the barium yttrium gold sulfide Ba₂YAu₅S₆ (C2/m, No. 12) was studied in PBEsol, where its calculated density equals 8.233 g/cc, its average nearest-neighbor distance equals 2.556 Å, its a-axis lattice constant equals 13.95 Å, its b-axis lattice constant equals 4.182 Å, its c-axis lattice parameter equals 10.68 Å and its β (conventional cell) equals 93.77 deg. Within HSE06, the fluorine 1s core state in gadolinium zirconium fluoride GdZrF₇ (P2₁, No. 4) is found to have a core-level binding energy referenced to the VBM of 679.35 eV. the gold chromium oxide Au₂CrO₂ (P3̄m1, No. 164) (biaxial ε_∥ = +1%, (0001) plane) was studied in MS-PBEl (remark: doubtful), where its electronic DOS in a window of about ±0.2 eV centered on the Fermi energy equals 0.357 states/eV per atom. Within r2SCAN+rVV10, glassy (HfO₂)₀.₈₇₂(MgO)₀.₁₀₃(La₂O₃)₀.₀₂₆ (remark: a learned potential made the glass) is found to have a harmonic lattice specific heat C_V at 500 K of 0.336 J/g·K and a harmonic lattice specific heat C_V at 600 K of 0.347 J/g·K. A Mg-on-Sn antisite defect (Mg_Sn) in kesterite Cu₂MgSnSe₄ (under the most favorable growth conditions for the defect) was studied in r2SCAN with HSE06 band edges (remark: further charges may be stable), where its defect formation energy at the valence band maximum (q = -1) equals 2.29 eV and its defect formation energy at the valence band maximum (q = -2) equals 2.60 eV. Within r2SCAN, intermetallic Au₅Zn₂ (C2/c, No. 15) is found to have an elastic constant C44 of 14.7 GPa, an elastic constant C55 of 43.1 GPa, an elastic constant C66 of 16.0 GPa, an elastic constant C15 of -6.6 GPa, an elastic constant C25 of -6.0 GPa and an elastic constant C35 of -8.2 GPa. Within HSE06, CsH₂PO₃Se (Cm, No. 8) is found to have a computed electronic band gap of 5.07 eV. Experimentally, TiOCl (Pmmn) has a band gap of 2.0 eV (orthorhombic FeOCl type, optical spectroscopy). TiOCl (Pmmn) was studied in HSE06, where its computed smallest direct band-gap energy E_g,dir equals 2.39 eV.